First-principles data

## Rh₃InNa₄O₈ in R-3m
r2SCAN results
effective mass of electrons in the (001) plane: 0.95 m₀
m_e*[001]: 1.1 m₀

## WTa₂EuS₆ in Amm2
r2SCAN results
crystal density: 7.06 g/cm^3
energy relative to the most stable decomposition products: 15 meV/atom
atomisation energy per atom: 5.78 eV per atom

## ScGa4AlP6 in P3m1
PET-OMat-S (machine-learned potential) results
min. optical phonon freq. at Γ (imag. as negative): 26.40 1/cm

## YB in R-3m
r2SCAN+rVV10 results
computed band gap: 0.00 eV

## InRuNiMg in F-43m
r2SCAN results
unscreened plasma energy of the conduction electrons: 4.93 eV
lowest plasmon frequency: 14.17 eV
localized surface plasmon resonance quality factor −ε_1/ε_2 at 633 nm: 0.28
solar absorptivity of the opaque material: 42 %
light transmittance τ_v of a 10 nm layer: 30 %
mean imaginary part of the interband dielectric function from 800 to 2500 nm: 25

## ZnSiN2 in I-42d
PET-MAD-S 1.6+D3(BJ) (machine-learned potential) results
min. optical phonon freq. at Γ (imag. as negative): 187.9 1/cm
orientation-averaged phonon thermal conductivity at 300 K: 54.66 W/(m·K)
lattice contribution to the thermal conductivity normal to the c axis at 300 K: 53.85 W/(m·K)
phonon thermal conductivity along the c-axis at 300 K: 56.28 W/(m·K)
κ_l,avg (300 K, no isotope scattering): 58.20 W/(m·K)

## NaErS2 in R-3m, iron dopant on an erbium site
r2SCAN with HSE06 band edges results
ZPL energy for hole capture by the -1 charge state: 1.76 eV
Franck-Condon shift d_FC for capture of a hole by a center of charge -1: 0.45 eV
average vibrational quantum for hole capture by a center of charge -1: 29 meV
lower limit of the Huang-Rhys parameter for hole capture at q = -1: 15.8
classical hole capture barrier from the configuration coordinate diagram (initial charge -1): 0.94 eV
photoluminescence peak energy for radiative recombination of a valence-band hole with the defect in charge state -1: 1.31 eV

## ZrO2 in Pca21, (110) surface, ending in 2 O over O, from the bulk band edges
HSE06 results
surface ionisation energy: 6.89 eV

## CuP2 in P21/c, on the r2SCAN structure
HSE06 results
computed band gap: 1.53 eV
measured: band gap = 1.51 eV (optical absorption edge at room temperature)

## Co₂HoSi₂ in I4/mmm
r2SCAN results
energy below which phonons contribute half of the electrical resistivity at 77 K: 14 meV

## InYSe₃ in P3m1, at 600 kelvin
r2SCAN+rVV10 results
frequency below which phonons contribute 50% of κ_L in 100 nm grains: 48 1/cm
frequency below which phonons contribute 90% of κ_L in 100 nm grains: 81 1/cm

## ThTe(110) deposited on CuAl₂(110)
r2SCAN+rVV10 results
work per unit area to separate the interface into two free surfaces: 1.75 J/m²
minimum atom–atom distance between film and substrate: 2.77 Å
Φ(ThTe) − Φ(CuAl₂): -1.86 eV

## BeZnTe₂ in I-42d
an optimally tuned hybrid (PBE-based, with a spin-orbit correction) results
computed difference between the minimum direct gap and the fundamental gap with the optimally tuned hybrid functional: 0.03 eV

## Ga₅AuTe₈ in C2
r2SCAN+rVV10 results
mean Au Bader volume: 28.5 Å³
mean Ga Bader volume: 18.3 Å³
mean Te Bader volume: 38.3 Å³

## Rh₁₂RuMn₃ in P4/mmm
r2SCAN results
⟨q_Bader⟩(Mn): 0.91 e
⟨q_Bader⟩(Ru): 0.25 e
⟨q_Bader⟩(Rh): -0.25 e

## trimanganese silicide in P6₃/mmc, cell parameters taken from Mn₃Ge
LDA results
magnetization M: 1.19 μ_B/atom

## MoV₃O₆ in R3, (10-11)-oriented surface, O-terminated, with V, O and Mo beneath and, on the other side, O-terminated, with V, O and V beneath
r2SCAN+U results
mean E_surf: 2.00 J/m²
offset of occupied surface levels above the VB edge: 0.27 eV
mean tensile surface stress τ (in-plane average): -0.1 N/m

## RhPt in R-3m
optB86b-vdW results
density of states within about 0.2 eV of the Fermi energy: 1.625 states/eV per atom
⟨v_F⟩: 3.938 10⁵ m/s

## cryolite-type sodium hexafluoromanganate(III)
r2SCAN+U results
3d orbital population per Mn atom (occupied states): 4.7
Mn 3d-band center vs. VBM (occupied states): -3.84 eV
2p orbital population per F atom (occupied states): 5.7
F 2p-band center vs. VBM (occupied states): -3.64 eV

## Al₂Pt₉Mg in P4/mmm
r2SCAN results
intraband plasma frequency: 4.88 eV
r.m.s. Fermi speed: 4.33 ×10⁵ m/s
electrical resistivity times electron MFP: 9.76 ×10⁻¹⁶ Ω m²
smallest principal plasma frequency: 4.41 eV
largest principal value of ω_p: 5.10 eV
resistivity–mean free path product along the best axis: 9.02 ×10⁻¹⁶ Ω m²

## MgSrNH in R3m
r2SCAN-L results
electron effective mass: 0.52 m₀

## ordered Ga₀.₂Al₀.₈Sb in Imm2, p-type carriers
r2SCAN with spin–orbit coupling results
remark: The undoped crystal's own electrons and holes change the coefficient by 10 μV/K or more up to 10¹⁸ per cm³ at 900 K, and the second set's often at heavier doping and lower temperature too. Those values hang on the gap, and on giving electrons and holes the same relaxation time. r2SCAN usually makes a gap too narrow. HSE06 gives these bands a gap of 1.38 eV
S at carrier concentration 1e+18 cm⁻³ and T = 300 K: 424 μV K⁻¹
S at carrier concentration 1e+19 cm⁻³ and T = 300 K: 233 μV K⁻¹
S at carrier concentration 1e+20 cm⁻³ and T = 300 K: 85 μV K⁻¹
S at carrier concentration 1e+21 cm⁻³ and T = 300 K: 26 μV K⁻¹

## non-crystalline O₆₆.₆₇Hf₃₃.₃₃, V(Hf) defect, avg. over sites
HSE06 results
remark: this method failed its lab check; a learned potential made the glass
E(2-/3-) - E_VBM: 2.51 eV
E_CBM - E(2-/3-): 3.10 eV
E(3-/4-) - E_VBM: 1.75 eV
E_CBM - E(3-/4-): 3.87 eV
E(2-/4-) - E_VBM: 2.13 eV
E_CBM - E(2-/4-): 3.49 eV

## RhNdSi₃ in I4mm
r2SCAN results
maximum ρλ over the transport axes: 20.6 ×10⁻¹⁶ Ω m²

## GaAuMg₂ in P2₁/m
r2SCAN results
stiffness coefficient c11: 131 GPa
stiffness coefficient c12: 55.7 GPa
stiffness coefficient c13: 50.8 GPa
stiffness coefficient c22: 145 GPa
stiffness coefficient c23: 43.7 GPa
stiffness coefficient c33: 73.3 GPa

## NaZn₂Se₂O₇H in Pnma
r2SCAN results
E(VB) − E(VB−1): 0.00 eV

## Ga₄Ag₂YCa in Amm2
r2SCAN results
B_0: 75 GPa

## InRh₆Ti₅ in P2/m
r2SCAN results
density of states at the Fermi level: 0.48 per eV per atom

## ordered Hg₀.₂₅Zn₀.₇₅Te in Amm2
PBEsol results
min. optical phonon freq. at Γ (imag. as negative): 23.38 1/cm

## InZnAu₄Sr in I-4m2
r2SCAN results
interband ε_2 at 3 eV: 7.7
interband ε_2 at 5 eV: 4.0

## InNiMg₄ in C2/c
r2SCAN results
volume: 20.4 Å^3/atom

## Cu₃Rh in I4/mmm
HSE06 results
computed band gap: 0.00 eV